Computed values

With r2SCAN+rVV10, we obtain for SnBiTlS₃ in P2₁/m a calculated band gap of 1.0 eV.
With hybrid DFT (HSE06), we obtain for PdInAu in F4̄3m a calculated band gap of 0.0 eV.
With DFT (PBEsol), we obtain for In6Sn5 in I4/mmm a calculated band gap of 0.0 eV.
With hybrid DFT (HSE06), we obtain for WO₅As in C2/c a calculated band gap of 1.1 eV.
Calculations on La₈P₄Se₂S in C2/m (uniaxial strain ε = -2.4% along [010]) with HSE12+SOC yield a calculated band gap of 0.0 eV.
Calculations on InAg₂TlTe₄ in I4̄ with hybrid DFT (HSE06) yield a calculated band gap of 0.5 eV.
With HSEsol, we obtain for rubidium dibromoiodide in R3̄m a calculated band gap of 2.8 eV.
With hybrid DFT (HSE06), we obtain for PdZr₂Ge₂ in C2/m a calculated band gap of 0.0 eV.
Calculations on a configurationally random alloy of MoSSe in R3m with hybrid DFT (HSE06) yield a calculated band gap of 1.5 eV. Experiment gives MoSSe (P3m1) a band gap of 1.96 eV (film, 1 layer, 13 K, scanning tunnelling spectroscopy).
With vdW-DF2, we obtain for Sc3InO in Pm-3m a calculated band gap of 0.0 eV.
Calculations on ZnRbCl₃ in Pnma with r2SCAN+rVV10 yield a calculated band gap of 4.8 eV.
With hybrid DFT (HSE06), we obtain for ordered SrCd₀.₅Zn₀.₅OS in P3m1 a calculated band gap of 3.3 eV.